Computed values

Experiment gives unstrained Y2S3 (monoclinic, P21/m) a band gap of 2.58 eV. Y2S3 (space group Fddd) (on the lattice of Sc2S3) was studied in DD-r2SCANH, where its computed smallest direct gap equals 2.194 eV.

Ag1 Cd1 Cu1 Se4 Si1 (space group No. 82) was studied in HSE06 hybrid DFT, where its computed smallest direct gap equals 1.425 eV and its hole mass (harmonic mean over directions) equals 0.361 m_e.

Hf2ZrNi4Sb4 (hafnium zirconium nickel antimonide) (space group No. 121) was studied in HSE06 hybrid DFT, where its computed smallest direct gap equals 1.244 eV.

Within HSE06 hybrid DFT, ZnGa2SnN4 (zinc gallium tin nitride) (space group No. 25) is found to have a computed smallest direct gap of 1.128 eV.

Experiment gives Mg0.5Zn0.5O (alloy, P63mc) a band gap of 4.5 eV (film). Within r2SCAN meta-GGA, ordered Mg0.5Zn0.5O (space group No. 12) (at p = 10 GPa) is found to have a computed smallest direct gap of 3.426 eV.

Pb3SnSe4 (lead tin selenide) (space group No. 123) was studied in HSE06 hybrid DFT, where its computed smallest direct gap equals 0.215 eV.

Within r2SCAN meta-GGA, ordered PbZnS1.5Te0.5 (space group No. 38) (cell parameters taken from Pb2Cd2S3Te) is found to have a computed smallest direct gap of 1.603 eV.

Cd4 Hg2 S3 Se3 (space group No. 156) ((0001) plane strained biaxially by +0.8%) was studied in HSE06 hybrid DFT, where its computed smallest direct gap equals 0.965 eV, its energy relative to the unstrained cell equals 0.865 meV/atom and its mean in-plane stress, positive in tension equals 0.747 GPa.

In the lab, unstrained PbO (P4/nmm) shows a smallest direct gap of 2.84 eV (300 K, optical absorption). Within LDA (VWN), β-lead monoxide ((100) plane strained biaxially by -1%) is found to have a computed smallest direct gap of 2.268 eV.

Within r2SCAN meta-GGA, full-Heusler TaFe2Al (at p = 16 GPa) is found to have a computed smallest direct gap of 0.806 eV.

Within optB88-vdW, ordered FrBa0.5Sr0.5F3 (space group No. 225) ((111) plane strained biaxially by +1%) is found to have a computed smallest direct gap of 5.511 eV.

Br4 I2 K2 Li1 Sc1 (space group No. 87) was studied in WC, where its computed smallest direct gap equals 2.814 eV.

TlCu3Se2 (thallium copper selenide) (space group No. 12) was studied in HSE06 hybrid DFT, where its computed smallest direct gap equals 0.924 eV.

ordered W0.25Mo0.75Se2 (space group No. 187) (uniaxially strained by +1.5% along [11-20], zero transverse strain) was studied in HSE06+D3(BJ), where its computed smallest direct gap equals 1.801 eV, its energy relative to the unstrained cell equals 2.864 meV/atom and its uniaxial stress, positive in tension equals 3.170 GPa.

When unstrained ZnS (β, zincblende, F-43m) is measured, the band gap is 3.84 eV. Within HSEsol, 15R-ZnS (space group R3m) (+4.5% biaxial strain in the (0001) plane) (remark: doubtful: a label or description may not fit the structure that was computed) is found to have a computed smallest direct gap of 2.858 eV.

Within DFT (PBEsol), ScBiSe3 (scandium bismuth selenide) (space group No. 11) is found to have a computed smallest direct gap of 1.023 eV.

Within DFT (PBEsol), ordered ZrPtGe0.5Sn0.5 (space group No. 160) is found to have a computed smallest direct gap of 1.420 eV.

Within HSE06 hybrid DFT, Pb4CdS3Se2 (space group I4/mmm) (+1.2% uniaxial strain along [001]) is found to have a computed smallest direct gap of 1.082 eV, an energy relative to the unstrained cell of 0.859 meV/atom and a uniaxial stress, positive in tension of 0.787 GPa.

When HfO2 (phase not stated) is measured, the smallest direct gap is 5.9 eV. tetragonal hafnia was studied in r2SCAN meta-GGA, where its computed smallest direct gap equals 5.335 eV.

Within N12-SX, an ordered CaCuP0.5As0.5(11-20) slab (space group No. 187) (thickness t = 6.1 Å) is found to have a computed smallest direct gap of 1.195 eV.

Within HSE06+D3, tungsten thiotetrabromide (space group No. 2) (at p = 1 GPa) is found to have a computed smallest direct gap of 2.268 eV.

Within HSE12, Zr2SnPtS8 (zirconium tin platinum sulfide) (space group No. 156) (cell parameters taken from Zr2SnPtSe8) is found to have a computed smallest direct gap of 2.195 eV.

Within B1WC, O1 S1 Zn2 (space group No. 59) is found to have a computed smallest direct gap of 2.565 eV.

Within HSE06 hybrid DFT, Pb4CdSe5 (lead cadmium selenide) (space group No. 166) is found to have a computed smallest direct gap of 0.785 eV.